Reported measurements

Task: give the experimental result for V3Sn (A15, Pm-3n, 8 atoms per cell).
Answer: unit cell volume 123.8 Å³

Q: What unit cell volume has been measured for NpSi (Cmcm, 16 atoms per cell, X-ray diffraction)?
A: 336.7 Å³.

Q: What unit cell volume has been measured for HgIn2S4 (spinel, Fd-3m, Z = 8)?
A: 1270 Å³.

Task: give the experimental result for MnO (Fm-3m, Z = 4, diffraction).
Answer: unit cell volume 87.81 Å³

Q: What unit cell volume has been measured for Ag3CuS2 (tetragonal jalpaite, I41/amd, Z = 8, powder, 300 K, diffraction)?
A: 881.5 Å³.

Q: What unit cell volume has been measured for Ta2Sn2O7 (Fd-3m, Z = 8, diffraction)?
A: 1151 Å³.

Q: What unit cell volume has been measured for K2SnH2Cl4O (Pnma, Z = 4, 100 K, diffraction)?
A: 884.6 Å³.

Task: give the experimental result for TiTe3O8 (Ia-3, 96 atoms per cell, 296 K, diffraction).
Answer: unit cell volume 1316 Å³